Simulation summary

According to r2SCAN+rVV10, O1-LiS2Ti (remark: the magnetic order is undecided) has a maximum local magnetic moment of 0.62 Bohr magnetons, a saturation magnetisation μ_0M_s of 0.15 T, a Fermi-level spin polarization magnitude of 27 % and a FM stabilisation energy against the most favourable competing order of 2 meV per magnetic atom.

At the r²SCAN level, HfMoSi [P-62m] shows a maximum local magnetic moment of 0.39 Bohr magnetons, a saturation magnetisation μ_0M_s of 0.14 T, a Fermi-level spin polarization magnitude of 29 % and a FM stabilisation energy against the most favourable competing order of 7 meV per magnetic atom.

At the r²SCAN level, CaInNi4 [F-43m, #216] shows a maximum local magnetic moment of 0.20 Bohr magnetons, a saturation magnetisation μ_0M_s of 0.09 T, a Fermi-level spin polarization magnitude of 17 % and a FM stabilisation energy against the most favourable competing order of 1 meV per magnetic atom.

According to r²SCAN, B2GdNaPt6 [P6/mmm, #191] has a maximum local magnetic moment of 7.03 Bohr magnetons, a saturation magnetisation μ_0M_s of 0.00 T, a Fermi-level spin polarization magnitude of 0.0 % and a FM stabilisation energy against the most favourable competing order of -3 meV per magnetic atom.

At the r²SCAN level, BaMnSi [P4/nmm] shows a maximum local magnetic moment of 3.93 Bohr magnetons, a saturation magnetisation μ_0M_s of 0.00 T, a Fermi-level spin polarization magnitude of 0.0 % and a FM stabilisation energy against the most favourable competing order of -222.9 meV per magnetic atom.

According to r²SCAN, AsCuF7 [Imma, #74] has a maximum local magnetic moment of 0.75 Bohr magnetons, a saturation magnetisation μ_0M_s of 0.00 T and a FM stabilisation energy against the most favourable competing order of -27 meV per magnetic atom.

At the r²SCAN level, Tm5Pd2Cd [I4/mcm] (remark: 4f moments left out) shows a maximum local magnetic moment of 0.04 Bohr magnetons, a saturation magnetisation μ_0M_s of 0.03 T and a Fermi-level spin polarization magnitude of 1 %.

According to r²SCAN, Co3SiTa2 [R-3m, #166] has a maximum local magnetic moment of 0.25 Bohr magnetons, a saturation magnetisation μ_0M_s of 0.18 T, a Fermi-level spin polarization magnitude of 16 % and a FM stabilisation energy against the most favourable competing order of 8 meV per magnetic atom.

At the r2SCAN+U level, CoCuF6Mn [P1, #1] shows a maximum local magnetic moment of 4.18 Bohr magnetons, a saturation magnetisation μ_0M_s of 0.74 T and a FM stabilisation energy against the most favourable competing order of -31 meV per magnetic atom.

At the r²SCAN level, CuF6Fe [P2/c, #13] shows a maximum local magnetic moment of 3.86 Bohr magnetons, a saturation magnetisation μ_0M_s of 0.00 T and a FM stabilisation energy against the most favourable competing order of -58 meV per magnetic atom.

According to r²SCAN, Gd3Ni2 [R-3, #148] (remark: the magnetic order is undecided) has a maximum local magnetic moment of 7.23 Bohr magnetons, a saturation magnetisation μ_0M_s of 2.36 T, a Fermi-level spin polarization magnitude of 44 % and a FM stabilisation energy against the most favourable competing order of 4 meV per magnetic atom. In the lab, Gd3Ni2 (C2/m) shows a net moment of 4.2 μB/atom (at 5 K, by magnetisation, on a polycrystal).

At the GGA-PBE level, ThCr2Si2-type Co2LaP2 [I4/mmm, #139] shows a maximum local magnetic moment of 0.44 Bohr magnetons, a saturation magnetisation μ_0M_s of 0.13 T, a Fermi-level spin polarization magnitude of 37 % and a FM stabilisation energy against the most favourable competing order of 0.0 meV per magnetic atom. In experiments on it, the ordered moment is 0.44 μB (tetragonal ThCr2Si2-type, for Co, neutron powder diffraction) and the net moment is 0.184 μB/atom (at 2 K, from Arrott plots of the magnetisation, on a single crystal).